Crystal & Space group & experimental value & Functional & Remark & Result \\
\hline
VFeAl$_{12}$ & Amm2 & - & r²SCAN & - & E above hull 67 meV atom⁻¹; cohesive energy E$_{c}$ 3.84 eV per atom; DOS at E$_{F}$ 0.31 per eV per atom; Sommerfeld parameter γ from the bare DOS at E$_{F}$ 10.2 mJ/(mol K²); ρ 3.31 g cm⁻³ \\
Co$_{3}$PdPt$_{12}$ & P4/mmm & - & r²SCAN & - & E above hull 0.0 meV atom⁻¹; cohesive energy E$_{c}$ 5.52 eV per atom; DOS at E$_{F}$ 0.87 per eV per atom; Sommerfeld parameter γ from the bare DOS at E$_{F}$ 32.8 mJ/(mol K²); ρ 18.58 g cm⁻³; energy of formation including the spin-orbit interaction -0.104 eV per atom \\
SrCoIn$_{4}$ & Pmma & - & r²SCAN & - & E above hull 81 meV atom⁻¹; cohesive energy E$_{c}$ 2.94 eV per atom; DOS at E$_{F}$ 0.28 per eV per atom; Sommerfeld parameter γ from the bare DOS at E$_{F}$ 4.02 mJ/(mol K²); ρ 7.13 g cm⁻³ \\
Ca$_{4}$RuGa & C2/c & - & r²SCAN & - & E above hull 74 meV atom⁻¹; cohesive energy E$_{c}$ 3.05 eV per atom; DOS at E$_{F}$ 0.37 per eV per atom; Sommerfeld parameter γ from the bare DOS at E$_{F}$ 5.28 mJ/(mol K²); ρ 3.37 g cm⁻³ \\
HfZr$_{2}$PdCu$_{2}$Al$_{3}$ & Amm2 & - & r²SCAN & - & E above hull 0.0 meV atom⁻¹; cohesive energy E$_{c}$ 5.09 eV per atom; DOS at E$_{F}$ 0.41 per eV per atom; Sommerfeld parameter γ from the bare DOS at E$_{F}$ 8.73 mJ/(mol K²); ρ 7.44 g cm⁻³; energy of formation including the spin-orbit interaction -0.601 eV per atom \\
YNi$_{3}$Ga$_{2}$ & P6/mmm & - & r²SCAN & - & E above hull 14 meV atom⁻¹; cohesive energy E$_{c}$ 4.51 eV per atom; DOS at E$_{F}$ 0.47 per eV per atom; Sommerfeld parameter γ from the bare DOS at E$_{F}$ 6.72 mJ/(mol K²); ρ 7.63 g cm⁻³ \\
V$_{3}$Mn$_{2}$Rh & P4/mmm & - & r²SCAN & - & E above hull 60 meV atom⁻¹; cohesive energy E$_{c}$ 4.57 eV per atom; DOS at E$_{F}$ 0.62 per eV per atom; Sommerfeld parameter γ from the bare DOS at E$_{F}$ 8.76 mJ/(mol K²); ρ 7.49 g cm⁻³ \\
YScTe$_{2}$ & Imm2 & - & r²SCAN+rVV10 & - & E above hull 52 meV atom⁻¹; cohesive energy E$_{c}$ 4.81 eV per atom; DOS at E$_{F}$ 0.33 per eV per atom; Sommerfeld parameter γ from the bare DOS at E$_{F}$ 3.12 mJ/(mol K²); ρ 5.92 g cm⁻³; energy of formation including the spin-orbit interaction -1.410 eV per atom \\
La$_{6}$C$_{3}$F$_{2}$ & C2/m & - & r²SCAN & - & E above hull 11 meV atom⁻¹; cohesive energy E$_{c}$ 5.65 eV per atom; DOS at E$_{F}$ 0.44 per eV per atom; Sommerfeld parameter γ from the bare DOS at E$_{F}$ 11.4 mJ/(mol K²); ρ 6.32 g cm⁻³ \\
Nb$_{5}$Ru & Cmmm & - & r²SCAN & - & E above hull 4 meV atom⁻¹; cohesive energy E$_{c}$ 6.58 eV per atom; DOS at E$_{F}$ 0.73 per eV per atom; Sommerfeld parameter γ from the bare DOS at E$_{F}$ 10.26 mJ/(mol K²); ρ 9.13 g cm⁻³ \\
Ag$_{6}$Zn$_{5}$ & C2/m & - & r²SCAN & - & E above hull 56 meV atom⁻¹; cohesive energy E$_{c}$ 2.22 eV per atom; DOS at E$_{F}$ 0.25 per eV per atom; Sommerfeld parameter γ from the bare DOS at E$_{F}$ 6.5 mJ/(mol K²); ρ 9.08 g cm⁻³ \\
SrLa$_{2}$Ag$_{2}$Al$_{7}$ & R$\bar{3}$m & - & r²SCAN & - & E above hull 0.0 meV atom⁻¹; cohesive energy E$_{c}$ 3.82 eV per atom; DOS at E$_{F}$ 0.44 per eV per atom; Sommerfeld parameter γ from the bare DOS at E$_{F}$ 12.4 mJ/(mol K²); ρ 4.99 g cm⁻³ \\
Sc$_{7}$S & Cmcm & - & r²SCAN & - & E above hull 58 meV atom⁻¹; cohesive energy E$_{c}$ 4.37 eV per atom; DOS at E$_{F}$ 0.75 per eV per atom; Sommerfeld parameter γ from the bare DOS at E$_{F}$ 14.08 mJ/(mol K²); ρ 3.20 g cm⁻³ \\
HoBi (holmium monobismuthide) & Fm$\bar{3}$m & formation enthalpy = -220.6 kJ/mol, or -1.143 eV/atom (powder, 298 K, Knudsen effusion mass spectrometry) & r²SCAN+rVV10 & 4f levels left out & E above hull 0.0 meV atom⁻¹; DOS at E$_{F}$ 0.12 per eV per atom; Sommerfeld parameter γ from the bare DOS at E$_{F}$ 0.56 mJ/(mol K²); ρ 10.22 g cm⁻³; energy of formation including the spin-orbit interaction -1.079 eV per atom \\
RbPbMn$_{2}$I$_{8}$ & P$\bar{3}$ & - & r²SCAN+U+rVV10 & - & E above hull 106 meV atom⁻¹; DOS at E$_{F}$ 0.47 per eV per atom; Sommerfeld parameter γ from the bare DOS at E$_{F}$ 13.2 mJ/(mol K²); ρ 4.71 g cm⁻³; energy of formation including the spin-orbit interaction -0.777 eV per atom \\
ZrCu$_{3}$Al$_{2}$ & P6/mmm & - & r²SCAN & - & E above hull 90 meV atom⁻¹; cohesive energy E$_{c}$ 4.40 eV per atom; DOS at E$_{F}$ 0.47 per eV per atom; Sommerfeld parameter γ from the bare DOS at E$_{F}$ 6.60 mJ/(mol K²); ρ 6.34 g cm⁻³ \\